First-principles data

formula; space group; theory; orientation-averaged linear thermal expansion coefficient αL(300 K) [10⁻⁶/K]; mean Gruneisen parameter ⟨γ⟩ (300 K); Cp at 300 K [J/(mol K)]; entropy at 298.15 K [J/(mol K)]; lab value
scheelite-type CaMoO4; I41/a; PET-OMAD-S (machine-learned potential); 14.44; 1.413; 116.28; 124.92; linear thermal expansion coefficient = 15.9 10⁻⁶/K (scheelite, polycrystal, 298 to 1123 K, dilatometry), Grüneisen parameter = 0.884 (293 K, Hill average from single-crystal elastic constants), heat capacity = 114.3 J/(mol K) (298.15 K, low-temperature calorimetry), standard entropy = 29.3 cal/(mol K) (298 K)